Values from experiment

Q: What volume of the conventional unit cell has been measured for TiB2 (hexagonal, P6/mmm, 3 atoms per cell)?
A: 25.67 Å³, or 8.56 Å³ per atom.

Task: give the experimental result for GePb3O5 (P21, 18 atoms per cell, diffraction).
Answer: volume of the conventional unit cell 300.4 Å³, or 16.69 Å³ per atom